Calculated properties

formula; space group; case; functional; remark; result; experiment
PdKF6; R-3m; -; r2SCAN meta-GGA; -; "field gradient Vzz (K) 0.86 ×10²¹ V/m²; field gradient's asymmetry (K) 0.00; quadrupole coupling size (K) 1.26 MHz; highest NQR line (K) 0.628 MHz; field gradient Vzz (F) 21.4 ×10²¹ V/m²; field gradient's asymmetry (F) 0.22"; -
CuMg3Y3Ge2; P-62m; -; r2SCAN meta-GGA; -; "interband ε2 (0.5 eV) 17; interband ε2 (0.75 eV) 13; interband ε2 (1 eV) 29; interband ε2 (1.25 eV) 26; interband ε2 (1.5 eV) 25; interband ε2 (2 eV) 26"; -
Al8ScLa7O24; Pm-3m; -; HSE06 hybrid DFT; -; "electronic permittivity 4.32; refractive index 2.08; birefringence 0.000; reflectance below the gap 0.123; electronic polarisability 53.6 Å³ per formula unit"; -
Ag2Y2Se3S; Cm; at 300 kelvin; r2SCAN meta-GGA; -; "lattice thermal conductivity within one 100 nm grain (a) 1.1 W/(m K); lattice thermal conductivity within one 100 nm grain (b) 1.1 W/(m K); lattice thermal conductivity within one 100 nm grain (c) 0.97 W/(m K)"; -
Bi5SbAs3Se3; Cm; -; GGA-PBEsol; -; "mean distance from Bi to its 6 nearest neighbours 2.999 Å; mean distance from Sb to its 6 nearest neighbours 2.941 Å"; -
AuSb2F12; P-1; -; r²SCAN+rVV10 and HSE06; -; static permittivity 4.7; -
Tl5InS4; C2/m; -; HSEsol; -; computed band gap 0.82 eV; -
Mo2GaC (0001)/Cu2GeSe3 (010); -; -; r²SCAN+rVV10; this method failed a lab check: work of separation; work of separation 3.06 J/m²; -
K2NaAlP2; Ibam; electrons; HSE06 with spin–orbit coupling; -; "Seebeck coefficient at 900 K (doping 1e+18 per cm³) -614 μV/K; Seebeck coefficient at 900 K (doping 1e+19 per cm³) -418 μV/K; Seebeck coefficient at 900 K (doping 1e+20 per cm³) -236 μV/K; Seebeck coefficient at 900 K (doping 1e+21 per cm³) -93 μV/K"; -
Pb2Sc2O5; C2/m; -; MACE-MPA-0 (machine-learned potential); -; "shear modulus (Hill average) 31.05 GPa; Young's modulus (Hill average) 81.01 GPa; Poisson's ratio (Hill average) 0.305; longitudinal speed of sound in a polycrystal 4.062 km/s; transverse speed of sound in a polycrystal 2.153 km/s; elastic Debye temperature 283.8 K"; -
HgSn2Pb3Se6; C2/m; -; HSE06 hybrid DFT; doubtful; computed smallest direct gap 0.656 eV; -
RbEuS2O8; C2/c; at 600 kelvin; r2SCAN meta-GGA; -; "lattice thermal conductivity within one 100 nm grain (a) 0.44 W/(m K); lattice thermal conductivity within one 100 nm grain (b) 0.93 W/(m K); lattice thermal conductivity within one 100 nm grain (c) 0.87 W/(m K)"; -
Y2RhPt; P4/mmm; -; r2SCAN meta-GGA; -; volume 20.5 Å³/atom; -
NH4LiBeF4; Pna21; electrons; r²SCAN with spin–orbit coupling; -; "Seebeck coefficient at 900 K (doping 1e+18 per cm³) -581 μV/K; Seebeck coefficient at 900 K (doping 1e+19 per cm³) -384 μV/K; Seebeck coefficient at 900 K (doping 1e+20 per cm³) -196 μV/K"; -
C23H11F5O2S2; P-1; at p = 1 GPa; PET-OMat-S+D3(BJ) (machine-learned potential); without LO-TO splitting; top optical phonon 3226 cm-1; -
Nb3Ge; P4/mmm; (100) surface plane; r2SCAN meta-GGA; -; surface energy 1.68 J/m2; -
Cu5Y3; Cmcm; -; r2SCAN meta-GGA; -; "mean Bader basin volume (Y) 16.6 Å³; mean Bader basin volume (Cu) 20.0 Å³"; -
α-Sb2Te3; -; -; r²SCAN+rVV10; without LO-TO splitting; top optical phonon 173 cm-1; highest zone-centre phonon = 165.3 cm⁻¹ (rhombohedral layered tetradymite type, single crystal, 300 K, Raman spectroscopy)
Pd3CrH; Pm-3m; -; r2SCAN meta-GGA; -; net moment 0.00 μB/atom; -
Al2C3N6; R-3c; -; r2SCAN meta-GGA; -; bulk modulus 113 GPa; -
KAuBr6; P-1; -; r2SCAN meta-GGA; -; "computed widest gap near the Fermi level 1.433 eV; computed gap between filled and empty levels 1.433 eV"; -
Pt6Ni2LaCaB2; Cmmm; -; r2SCAN meta-GGA; -; resistivity times mean free path along worst axis 26.9 ×10⁻¹⁶ Ω m²; -
Li2ZrF6; P-31m; electrons; HSE06 with spin–orbit coupling; The electrons are so heavy that they may hop rather than move in bands, which the calculation assumes; "Seebeck coefficient at 600 K (doping 1e+18 per cm³) -883 μV/K; Seebeck coefficient at 600 K (doping 1e+19 per cm³) -684 μV/K; Seebeck coefficient at 600 K (doping 1e+20 per cm³) -486 μV/K; Seebeck coefficient at 600 K (doping 1e+21 per cm³) -289 μV/K"; -
G-type Ce2Si2O7; -; -; r²SCAN+U; -; elastic constant (C46) 7.5 GPa; -